Computed values

Within r2SCAN meta-GGA, ordered In0.75Al0.25N [#31] is found to have a mean atomic volume of 14.1 Å^3/atom.

Within GFN1-xTB (tight binding), ordered Si0.5Ge0.25Sn0.25 [#25] (+2.25% (001) biaxial strain) is found to have a strain energy of 6.519 meV/atom and an average in-plane stress (tensile positive) of 1.894 GPa.

Within HSE06@PBE, CaMgS2 [#123] is found to have a calculated band gap Eg of 3.25 eV.

LiFe2SbO6 [#31] was studied in r2SCAN meta-GGA, where its density equals 5.24 g cm⁻³, its formation energy with respect to competing phases equals 28 meV/atom and its E_coh equals 4.79 eV/atom.

Rb2NiPdF6 [#123] was studied in r2SCAN+U, where its density equals 5.07 g cm⁻³ and its formation energy with respect to competing phases equals 3 meV/atom.

Within HSE06 hybrid DFT, NaNbO2 [#194] is found to have a calculated smallest direct gap of 2.41 eV.

LaAu2 [#139] was studied in r2SCAN+rVV10, where its mean atomic volume equals 23.4 Å^3/atom.

Within PET-MAD-S 1.6 (machine-learned potential), In2Al2Ga4As5N3 [#6] is found to have a mean atomic volume of 18.8 Å^3/atom.

BiI3 [P-31m] was studied in r2SCAN+rVV10, where its mean atomic volume equals 43.0 Å^3/atom. In the lab, BiI3 (R-3) shows a volume of 42.23 Å³/atom (diffraction).

Within r2SCAN+rVV10, MgCdSe2 [Cmmm] is found to have a density of 4.30 g cm⁻³, a formation energy with respect to competing phases of 56 meV/atom and an E_coh of 3.18 eV/atom.

Within r2SCAN meta-GGA, LiBiS2 [#141] is found to have a formation enthalpy of -0.84 eV/atom.

BaRuVF9 [#160] was studied in r2SCAN+rVV10, where its mean atomic volume equals 16.4 Å^3/atom.

Within r2SCAN meta-GGA, Tl4Al3Ge3O12Cl [P63] is found to have a mean atomic volume of 17.9 Å^3/atom.

MoB2P4 [#160] was studied in HSE06 with spin-orbit coupling, where its calculated band gap Eg equals 1.09 eV.

Within HSE06 hybrid DFT, TaOCl2 [#12] is found to have a calculated band gap Eg of 1.84 eV.

Ni2Sb3Te [#148] was studied in r2SCAN meta-GGA, where its formation enthalpy equals -0.14 eV/atom.

NaPrTc2O6 [#31] was studied in r2SCAN meta-GGA (remark: 4f moments left out), where its maximum atomic magnetic moment μ_max equals 1.50 μB, its magnetic polarization J equals 0.00 T and its FM stabilisation energy against the most favourable competing order equals -272 meV per magnetic atom.

Within time-dependent r2SCAN, Mo2Ru5BeB2 [#127] is found to have a main EELS peak energy (TDDFT) of 27.7 eV.

Interstitial H in Hf2Ti5Al13 [Pmm2] was studied in r2SCAN meta-GGA, where its E_bind (single H interstitial) equals 0.01 eV, its effective volume of one added hydrogen atom equals 0.8 Å³ and its H-induced change in net cell magnetic moment (one atom added) equals 0.00 μB.

PtSbP [#198] was studied in a calculation of effective masses (r2SCAN on HSE06+D3's structure, without spin-orbit coupling), where its average effective mass of holes equals 0.22 m0, its conduction-band density of states effective mass equals 3.70 m0, its lightest-direction me* (r2SCAN) equals 1.27 m0, its maximum directional electron effective mass equals 1.27 m0, its vertical energy gap from the conduction band edge to the next band up equals 0.03 eV and its density of states effective mass of holes mdh equals 1.24 m0.

zinc-blende AlP [#216] was studied in PET-OMAD-S (machine-learned potential), where its theoretical Vickers hardness (Hv, empirical model) equals 6.489 GPa, its isotropic aggregate VP equals 7.721 km/s, its polycrystalline shear wave velocity equals 4.275 km/s and its θD from elastic constants equals 518.4 K. In the lab, it shows a Knoop hardness of 500 kgf/mm² (zincblende, 300 K) and a Debye temperature of 687 K (300 K).

ordered MnSe0.5S0.5 [#187] was studied in r2SCAN meta-GGA, where its formation enthalpy equals -1.00 eV/atom.

Within r2SCAN, of the electrons alone, at long wavelengths, NaBiSn2Te4 [#12] is found to have a n_max − n_min of 0.890 and an index of refraction of 5.183.

Within r2SCAN meta-GGA, La2GeI2 [#164] is found to have an electron effective mass of 0.36 m0.